DFT results

| Formula | Symmetry | System | Functional | Remark | Result | lab value |
|---|---|---|---|---|---|---|
| MgAg6Au | P4/mmm | - | r2SCAN | - | density of states at the Fermi level with spin-orbit coupling 0.25 per eV per atom | - |
| ordered Hg0.25Cd0.75Te | P-43m | - | r²SCAN+rVV10 | - | volume 35 Å³/atom | - |
| Heusler Co2MnSn | - | - | r²SCAN + SOC | - | μ₀M_spin 1.15 T | Co2MnSn (Fm-3m): saturation magnetisation 0.993 T (298 K, effective magnetisation, includes small anisotropy contribution; 100 nm film, ferromagnetic resonance) |
| MgSc2SnO6 | R3 | - | r2SCAN | - | elastic stiffness C15 -1.8 GPa | - |
| Rh2Pt3 | I4/mmm | - | r2SCAN | - | shear modulus μ 104 GPa; modulus of elasticity in tension 275 GPa; negative ratio of transverse to axial strain 0.33; density 17.8 g/cm³; hydrostatic bulk modulus 262 GPa; Ranganathan–Ostoja-Starzewski anisotropy index 0.18 | - |
| Cu2FeF6 | P21/c | for T = 300 K | r²SCAN+U | - | phonon frequency below which 50% of the heat is carried 55 1/cm; phonon frequency below which 90% of the heat is carried 157 1/cm | - |
| Zn2SnGeN4 | I-4 | +0.5% uniaxial deformation along [001] | r2SCAN | - | lowest q = 0 optical phonon frequency ν_opt (minus sign if imaginary) 154.8 1/cm; average lattice thermal conductivity at 300 K 43.72 W/m·K; phonon thermal conductivity perpendicular to the c-axis at 300 K 42.38 W/m·K; c-axis lattice thermal conductivity at 300 K 46.40 W/m·K; average lattice thermal conductivity of the isotopically pure crystal at 300 K 47.35 W/m·K | - |
| V5Fe4Co | P4/mmm | - | r2SCAN | - | spectral position of the reflectivity minimum 620 nm; reflectivity at the dip 50 % | - |
| BaRhPdBi2 | P21/m | - | r²SCAN+rVV10 | - | worst-axis ρ_0λ 34.3 ×10⁻¹⁶ Ω m² | - |
| Co7Ir | Fm-3m | - | r2SCAN | - | unscreened free-carrier plasma energy ħω_p 6.22 eV; percentage of solar radiation absorbed by an opaque slab 31 %; T_vis of a 10 nm film 17 %; average interband ε₂ between 800 and 2500 nm 43 | - |
| ScPd2Ga | P63/mmc | - | r2SCAN | - | gallium 4p occupation number per atom 2.3; mean energy of the filled gallium 4p states measured from the Fermi level -3.12 eV | - |
| CsAlF4 | I4/mcm | - | r2SCAN | - | mean Bader charge on cesium atoms 0.93 e; mean Bader charge on aluminum atoms 2.64 e; mean Bader charge on fluorine atoms -0.89 e | - |
| KUBr5 | C2/c | - | HSE06 | - | highest U on-site moment magnitude within atom-centered spheres 1.94 μ_B | - |
| Ti2GeC | R-3m | - | r2SCAN | - | size of the Ge NMR quadrupolar coupling C_Q 107 MHz; Ge NQR frequency ν_NQR (highest line) 17.8 MHz; electric field gradient V_zz at C 0.11 ×10²¹ V/m²; C quadrupolar asymmetry parameter η_Q 0.00 | - |
| RbPbMnCl5 | C2/c | - | r²SCAN+U+rVV10 | - | electron m* at 6° relative to [101] 2.1 m_e; effective mass of electrons along the crystallographic b axis 2.4 m_e; effective mass of electrons in the [10−1] direction 2.6 m_e | - |
| RhPdPt2 | R-3m | - | r2SCAN | - | electric field gradient V_zz at Rh 0.86 ×10²¹ V/m²; Rh quadrupolar asymmetry parameter η_Q 0.00; Pd quadrupolar asymmetry parameter η_Q 0.00 | - |
| CsMo3I3Cl4 | P-31c | - | r²SCAN+U+rVV10 | - | electric field gradient V_zz at Mo -10.4 ×10²¹ V/m²; Mo quadrupolar asymmetry parameter η_Q 0.11; size of the Mo NMR quadrupolar coupling C_Q 5.52 MHz; Mo NQR frequency ν_NQR (highest line) 1.65 MHz; electric field gradient V_zz at I 32.5 ×10²¹ V/m²; I quadrupolar asymmetry parameter η_Q 0.22 | - |
| Ni2Mn3O8 | C2/m | - | r²SCAN+U | - | Wulff shape elongation 1.01; equilibrium crystal shape (ECS) flatness 1.979; relative area of the most exposed facet family in the Wulff construction 36 %; weighted surface energy of the Wulff shape 1.14 J/m²; formation energy of a 5-nanometer particle -1.569 eV per atom; Wulff shape sphericity Ψ 0.86 | - |
| RbK3Cu2As2 | Pm | - | HSE06 | - | calculated minimum direct energy gap 1.89 eV; calculated energy gap including spin-orbit interaction 1.80 eV | - |
| Rb2AgAlCl6 | Fm-3m | - | HSE06+BSE | - | lowest direct exciton binding energy 0.821 eV; n at 589 nm including e–h interaction 1.884 | - |
| CaIrCuGe2 | I-4m2 | - | r2SCAN | - | heat of formation -0.5 eV per atom | - |
| SrPd3Ge2 | Imma | - | HSE06 | - | calculated band-gap energy 0.0 eV | - |
| HfO2 | - | Si hopping between interstitial positions, polar orthorhombic, neutral | RPA+ on HSE06's orbitals | this method missed its lab check | migration barrier along [0 0 1] 1.44 eV | - |
| Y3MgAgAu2Cd2 | Amm2 | - | r2SCAN | - | electric field gradient V_zz at Cd -3.21 ×10²¹ V/m²; Cd quadrupolar asymmetry parameter η_Q 0.74 | - |
| V2Pt9Zn | P4/mmm | - | r2SCAN | - | largest on-site spin moment (sphere-integrated) 1.39 μ_B | - |
| Mn2SnO4 | Imma | for T = 300 K | r²SCAN+U | - | median phonon mean free path for heat conduction 110 nm; v_median of heat-carrying phonons 3.2 km s⁻¹; median lifetime of heat-carrying phonons 32 ps | - |
| B20 RhSi | - | n-type carriers | r²SCAN + SOC | The undoped crystal's own electrons and holes change the coefficient by 10 μV/K or more up to 10²⁰ per cm³ at 300 K, up to 10²¹ at 600 K and up to 10²¹ at 900 K, and the second set's often at heavier doping and lower temperature too. Those values, of which some even have their sign reversed, hang on the overlap, and on giving electrons and holes the same relaxation time. HSE06 gives these bands no gap | thermoelectric power at 900 K and a carrier density of 1e+18 cm⁻³ 22 μV/K; thermoelectric power at 900 K and a carrier density of 1e+19 cm⁻³ 21 μV/K; thermoelectric power at 900 K and a carrier density of 1e+20 cm⁻³ 16 μV/K; thermoelectric power at 900 K and a carrier density of 1e+21 cm⁻³ -37 μV/K | - |
| Mn3Sn | P63/mmc | - | PBEsol | - | c33 319 GPa; c44 36.8 GPa; c66 87.0 GPa | C33 165.3 GPa (hexagonal kagome, antiferromagnetic, single crystal, 300 K, resonant ultrasound spectroscopy), C44 52 GPa (hexagonal kagome, antiferromagnetic, single crystal, 300 K, resonant ultrasound spectroscopy), C66 50.8 GPa (hexagonal kagome, antiferromagnetic, single crystal, 300 K, resonant ultrasound spectroscopy) |
| Ca2ScO3 | Immm | interstitial P | r2SCAN | with the framework broken | binding energy of a single interstitial P atom -0.20 eV | - |
| Nb4CN3 | P2/m | - | MACE-MPA-0 (machine-learned potential) | - | polycrystalline shear modulus in the Voigt-Reuss-Hill approximation 157.2 GPa; VRH Young's modulus 407.6 GPa; Voigt-Reuss-Hill Poisson ratio ν_VRH 0.297; longitudinal sound velocity v_l (polycrystalline) 8.197 km s⁻¹; shear sound speed (polycrystalline) 4.407 km s⁻¹; elastic Debye temperature θ_D 660.3 K | - |
| (0001) Ba3V2O8 surface | R-3m | outermost layer Ba, subsurface 3 O, from the bulk band edges | HSE06 | - | conduction band minimum below the vacuum level 0.1 eV | - |
| Cs2Th(PO4)2 | I41/amd | - | r2SCAN | - | size of the Th NMR quadrupolar coupling C_Q 262 MHz; Th NQR frequency ν_NQR (highest line) 78.6 MHz; electric field gradient V_zz at P -0.47 ×10²¹ V/m²; P quadrupolar asymmetry parameter η_Q 0.39 | - |